Simulation summary

1. monoclinic Tb2Te4O11 in C2/c: DFT-r2SCAN (remark: 4f levels left out) calculated lowest direct bandgap 3.95 eV, calculated E_g (with SOC) 3.78 eV, calculated spin-orbit-corrected direct band-gap energy 3.92 eV
2. cubic NiTiF6 in Fm-3m: DFT-HSE06 calculated lowest direct bandgap 5.19 eV
3. K2VBr2F4 in Fmmm: DFT-HSE06 calculated lowest direct bandgap 2.90 eV
4. orthorhombic Tl4SeI2 in Cmce: DFT-HSE06 calculated lowest direct bandgap 1.27 eV
5. hexagonal Ba3Bi2MgO9 in P63/mmc: DFT-HSE06 calculated lowest direct bandgap 2.97 eV
6. CsPbBiCl6 in P312: DFT-HSE06 calculated lowest direct bandgap 4.47 eV, calculated E_g (with SOC) 3.57 eV, calculated spin-orbit-corrected direct band-gap energy 3.57 eV
7. monoclinic K3Y2SbTe6 in C2/m: r2SCAN+rVV10 calculated lowest direct bandgap 2.22 eV, calculated E_g (with SOC) 1.97 eV
8. monoclinic MgZn2Se3 in Cc: r2SCAN+rVV10 calculated lowest direct bandgap 2.31 eV
9. trigonal NiScIO6 in P-31c: DFT-HSE06 calculated lowest direct bandgap 4.14 eV, calculated E_g (with SOC) 3.84 eV
10. tetragonal LiTlBr4 in I-4: r2SCAN+rVV10 calculated lowest direct bandgap 2.08 eV, calculated E_g (with SOC) 1.95 eV
11. Ca2CdN2 in I4/mmm: DFT-HSE06 calculated lowest direct bandgap 1.72 eV, calculated E_g (with SOC) 0.85 eV
12. triclinic C5H8ClN5O6 in P-1: DFT-HSE06 calculated lowest direct bandgap 3.65 eV, calculated E_g (with SOC) 3.65 eV
13. C22H36CdN6O10S4 in P-1: DFT-HSE06 calculated lowest direct bandgap 3.75 eV, calculated E_g (with SOC) 3.70 eV
14. NaBa4F10 in C2/m: DFT-HSE06 calculated lowest direct bandgap 3.58 eV
15. rhombohedral Cs3Tm3PaS8 in R-3m: r2SCAN+rVV10 (remark: 4f levels left out) calculated lowest direct bandgap 0.43 eV, calculated E_g (with SOC) 0.34 eV
16. chalcopyrite AgGaSe2: r2SCAN0 calculated lowest direct bandgap 2.41 eV [experiment: band gap = 1.8 eV (powder, optical band gap)]
17. AgAsSe2 in R-3m, on the r2SCAN structure: r2SCAN0 calculated lowest direct bandgap 1.90 eV [experiment: AgAsSe2 (rocksalt (B1), Fm-3m): band gap = 0.9 eV]
18. rhombohedral CoGa2TiO6 in R3: DFT-HSE06 calculated lowest direct bandgap 3.80 eV
19. trigonal CsCr2ZrO8 in P-3m1: DFT-HSE06 calculated lowest direct bandgap 0.41 eV
20. monoclinic AgCd3(CO3)4 in C2: DFT-HSE06 calculated lowest direct bandgap 0.51 eV
21. monoclinic VF4 in P21/c: r2SCAN+U+rVV10 calculated lowest direct bandgap 2.15 eV
22. cubic K6NbAs3O in P213: DFT-HSE06 calculated lowest direct bandgap 1.80 eV, calculated E_g (with SOC) 1.73 eV
23. rhombohedral FrCrTe2 in R3m: DFT-HSE06 calculated lowest direct bandgap 1.52 eV, calculated E_g (with SOC) 0.74 eV
24. monoclinic NaTl2NpS4 in P2/m: DFT-HSE06 calculated lowest direct bandgap 0.73 eV